Simulation summary

When hexagonal CsMgCl₃ in #194 is calculated with vdW-DF3-opt1, the frequency of the lowest Γ-point optical mode (negative values denote imaginary frequencies) is 39.70 cm-1.
We ran r²SCAN+rVV10 on Be₂SiC₂ in #115 and found that its cell volume per atom is 8 Å³/atom.
When Tl₃YAs₂O₆ in #164 is calculated with r²SCAN with spin–orbit coupling, the spin-orbit-induced spin splitting in the valence band is 0.00 meV, the linear-in-k valence-band spin-splitting parameter is 0.00 eV Å, the spin splitting of the conduction band is 0.00 meV and the spin-splitting coefficient α for conduction electrons is 0.00 eV Å.
In the lab, unstrained KTaO3 (perovskite, Pm-3m) shows a band gap of 3.6 eV. We ran DFT-PBEsol on KTaO₃ in #221 (+1% (110) biaxial strain) and found that its computed band gap Eg is 2.0 eV.
When the (211) surface plane of Ba₄PdSb₂ in #122 is calculated with DFT (r2SCAN) (remark: perhaps lowered by a distortion), the surface energy per unit area is 0.5 J m⁻².
We ran r²SCAN+rVV10 with HSE06 band edges on a Re vacancy (VRe) in Re₆Se₇I₄ in #161 (18b site (0.16, 0.02, 0.57), in equilibrium with the compound's decomposition products) (remark: further charges may be stable) and found that its defect formation energy at the valence band maximum (q = +1) is 2.89 eV, its defect formation energy at the valence band maximum (q = 0) is 3.39 eV, its defect formation energy at the valence band maximum (q = -1) is 4.51 eV, its defect formation energy at the valence band maximum (q = -2) is 6.42 eV and its defect formation energy at the valence band maximum (q = -3) is 8.85 eV.
We ran DFT (r2SCAN) on HfPdNiGa in F-43m and found that its mass per unit volume is 11.46 g/cm^3, its average nearest-neighbour interatomic distance is 2.689 Å, its lattice parameter a is 6.210 Å and its average Hf-site bond length (8 nearest neighbors) is 2.689 Å.
When RaAl₄ in #139 is calculated with DFT (r2SCAN), the R(450 nm) is 65 %, the R(550 nm) is 63 %, the R(633 nm) is 59 % and the R(650 nm) is 59 %.
When LaFeSi in #129 is calculated with DFT (r2SCAN), the plasma frequency is 2.08 eV, the square root of the mean-square Fermi velocity is 2.12 ×10⁵ m/s, the product of resistivity and mean free path is 27.0 ×10⁻¹⁶ Ω m², the smallest principal plasma frequency is 1.87 eV, the maximum Drude plasma frequency is 2.45 eV and the resistivity scaling figure of merit ρλ for the best axis is 19.8 ×10⁻¹⁶ Ω m².
When an O interstitial (Oᵢ) in orthorhombic ZnTa₂O₆ (growth conditions giving the lowest defect formation energy) is calculated with r²SCAN with HSE06 band edges (remark: further charges may be stable), the formation energy for EF in the middle of the band gap is 3.13 eV.
We ran DFT-PBEsol on the (100) surface plane of MoPtNi₂ in #119 (t_film = 7.3 Å) (remark: doubtful: the average over energy may be far from the value at the Fermi level itself, and can even change the other way) and found that its average DOS within approximately ±0.2 eV of the Fermi level is 1.010 states/eV per atom.
We ran hybrid DFT (HSE06) on Ca₄Ti₄O₁₁ in #1 and found that its computed minimum direct energy gap is 0.91 eV.
We ran r²SCAN+U+rVV10 shifted to the HSE06 gap on RbSrMnCl₅ in #15 and found that its long-wavelength refractive index is 1.60, its ε∞ is 2.57, its optical constant n at 589 nm is 1.62, its static electronic birefringence is 0.017, its birefringence (λ = 589 nm) is 0.018 and its Abbe number (νd) is 45.
As measured, La2O3 (P-3m1) has a bulk modulus of 113 GPa (powder, high-pressure equation of state). We ran optB88-vdW, Reuss's bound, as under hydrostatic pressure on hexagonal La₂O₃ in #164 and found that its incompressibility is 114 GPa.
We ran r²SCAN+rVV10 on Au₃NbTe₂Se₂ in #35 and found that its shear modulus G is 18.4 GPa, its tensile modulus is 47.0 GPa, its Poisson ratio is 0.28, its mass per unit volume is 8.02 g/cm^3, its bulk modulus of elasticity is 35.5 GPa and its elastic anisotropy (universal index) is 0.28.
When AlTaO₄ in #65 is calculated with DFT (LDA) (remark: without LO-TO splitting), the highest optical phonon frequency at Γ is 859 cm-1.
When C23H19N3S2 in C2 is calculated with r²SCAN+rVV10, the electron effective mass along c is 2.1 m_0, the electron effective mass along [010] is 2.4 m_0 and the me* (⊥ bc) is 38 m_0.
When the (101) surface of K4ThMo4O16 in I41/a (ending in O (out of KO) over K (out of KMo), Mo (out of KMo), 2 O, O, O, K (out of KO) and 2 O, from the bulk band edges) is calculated with hybrid DFT (HSE06), the CBM depth below vacuum is 2.2 eV.
When La2IrAuZn4 in Amm2 is calculated with DFT (r2SCAN) (remark: elastically unstable), the stiffness coefficient c44 is -2.9 GPa, the stiffness coefficient c55 is 23.1 GPa and the stiffness coefficient c66 is 54.0 GPa.
When ReSeS in #2 is calculated with r²SCAN+rVV10, the electron mass in a direction 23° away from the perpendicular to the b–c plane is 0.50 m_0, the effective mass of electrons at an angle of 19° to the crystallographic b axis is 0.59 m_0 and the electron effective mass at 19° from the normal to the ab plane is 6.1 m_0.
We ran DFT (r2SCAN) on Y₂Fe₃Ni in #166 and found that its σ_abs/V for a small spherical nanoparticle in water at λ = 400–700 nm is 17 μm²/μm³ and its σ_abs/V for a small spherical nanoparticle in water at λ = 700–1350 nm is 4.4 μm²/μm³.
Experiment gives In0.5Ga0.5As (alloy, F-43m) a band gap of 0.72 eV (polycrystal, 300 K, direct, n = 5e16 to 2.5e18 cm-3, photoconductivity). When ordered In₀.₅Ga₀.₅As in #8 is calculated with r²SCAN+rVV10, the computed Eg (direct) is 0.363 eV.
We ran DFT (r2SCAN) on Ga₁₀Si₂O₁₉ in #36 and found that its electron effective mass along [100] is 0.34 m_0, its electron effective mass along c is 0.35 m_0 and its electron effective mass along [010] is 0.35 m_0.
Experiment gives In0.5Al0.5P (alloy, F-43m) a smallest direct gap of 2.61 eV (film, 6e+17 carriers per cm³, p-type cladding layer in laser structure, photoreflectance). When ordered In₀.₅Al₀.₅P in #156 is calculated with evGW0@r²SCAN, the computed Eg (direct) is 2.647 eV.
We ran N12 on the (100) surface of Na4GaI5 in C2/m (13.1 Å film) and found that its surface ionization potential (IP) is 4.8 eV.
We ran hybrid DFT (HSE06) on a Mg vacancy (VMg) in Mg₃Si₆P₈ in #212 (Wyckoff 8c, x = 0.49, y = 0.49, z = 0.49) (remark: further charges may be stable) and found that its (1-/0) defect level above the top of the valence band is 0.82 eV, its (1-/0) defect level below the bottom of the conduction band is 1.87 eV, its (2-/1-) defect level above the top of the valence band is 1.10 eV and its (2-/1-) defect level below the bottom of the conduction band is 1.59 eV.
When FePd6Zn2 in P42/mnm is calculated with DFT (r2SCAN), the plasma frequency is 4.58 eV, the square root of the mean-square Fermi velocity is 5.56 ×10⁵ m/s, the product of resistivity and mean free path is 15.1 ×10⁻¹⁶ Ω m², the smallest principal plasma frequency is 4.42 eV, the maximum Drude plasma frequency is 4.66 eV and the resistivity scaling figure of merit ρλ for the best axis is 14.3 ×10⁻¹⁶ Ω m².
As measured, KO (Cmce) has a density of 2.4 g/cm³. When KO in #194 is calculated with DFT (r2SCAN), the mass per unit volume is 2.595 g/cm^3, the average nearest-neighbour interatomic distance is 2.131 Å, the lattice parameter a is 4.305 Å, the c is 8.786 Å and the average K-site bond length (6 nearest neighbors) is 2.734 Å.
When ZnAlON in #26 is calculated with r²SCAN with spin–orbit coupling, the intrinsic electron or hole concentration at 900 K is 4e+15 cm^-3.
When CdAs2 in I4122 (-2.25% uniaxial strain along [110], other dimensions held) is calculated with DFT (r2SCAN), the frequency of the lowest Γ-point optical mode (negative values denote imaginary frequencies) is 50.50 cm-1.
When a Ta-for-La substitution (TaLa) (3-fold site) in LaB₂C in #166 (1/6 substitution) is calculated with DFT (r2SCAN), the average DOS within approximately ±0.4 eV of the Fermi level is 0.230 states/eV per atom.
When a chemically disordered alloy of Pt₀.₃₅Mo₀.₆₅S₂ in #160 is calculated with r²SCAN+rVV10 (remark: The cell didn't keep the structure that is given, since its atoms moved up to 1.4 Å from their sites, so its values are those of a distorted form), the mixing enthalpy ΔH_mix is -6.7 meV/atom, the regular-solution coefficient of the mixing energy is -0.089 eV per shared site, the net spin moment ms is 0.03 μB per atom, the mass per unit volume is 5.59 g/cm^3 and the (V − V_Vegard)/V_Vegard is 7.0 %.